Crystal	Space group	System	Method	Remark	Result	observed
TiN(001) coating on TiO2-terminated BaTiO3(001)	-	-	r2SCAN+rVV10	this method failed a lab check: a work of adhesion's change between two substrates	ideal work of separation 1.74 J m⁻²; min(W_sep, 2γ_metal) 1.74 J m⁻²; Young's contact angle 91 °	-
WC(10-10) (P-6m2) on a SrS(100) (Fm-3m) substrate	-	-	r2SCAN+rVV10	this method failed a lab check: work of separation	ideal work of separation 0.86 J m⁻²	-
Tl3OBr	P6_3/mmc, No. 194	-	r2SCAN+rVV10	-	principal EFG component Vzz at the Tl site -24.9 ×10²¹ V/m²; asymmetry parameter of the electric field gradient at Tl 0.92; principal EFG component Vzz at the O site -1.30 ×10²¹ V/m²; asymmetry parameter of the electric field gradient at O 0.00; O quadrupolar coupling magnitude 0.807 MHz; highest NQR transition frequency for O 0.242 MHz	-
HgPbBaO2Br2	Cm, No. 8	-	SevenNet-l3i5 (machine-learned potential)	-	G_Hill 11.79 GPa; VRH Young's modulus 30.87 GPa; Poisson's ratio (Voigt–Reuss–Hill average) 0.309; polycrystalline longitudinal sound velocity 2.552 km/s; transverse sound velocity vt of the polycrystalline aggregate 1.341 km/s; Debye temperature from elastic wave velocities 149.4 K	-
Sc4Pd2AuGa	R-3m	-	r2SCAN	-	unscreened intraband plasma energy 4.74 eV; minimum Drude plasma frequency over polarization directions 4.30 eV; position of the lowest plasmon resonance 12.48 eV; plasmonic FOM (−Re ε/Im ε) at 633 nm 0.20; absorptance averaged over the solar spectrum in the opaque limit 43 %; daylight transmission at 10 nm thickness 49 %	-
La2Be31Si2	P-6	-	r2SCAN	the magnetic order is undecided	maximum local moment m_max 0.14 μB; magnetisation μ0M 0.04 T; magnitude of the spin polarization at the Fermi level 3 %	-
C50H60N4S2	P-1, No. 2	at p = 2 GPa	r2SCAN+D4	doubtful: the cell isn't fully relaxed	cell volume per atom 8 A^3/atom	C50H60N4S2 (P-1) at ambient pressure: volume = 9.71 Å³/atom (293 K, diffraction)
NbTa15	Cmmm, No. 65	-	r2SCAN	-	mean atoms-in-molecules (AIM) charge on Ta -0.01 e; mean atoms-in-molecules (AIM) charge on Nb 0.16 e	-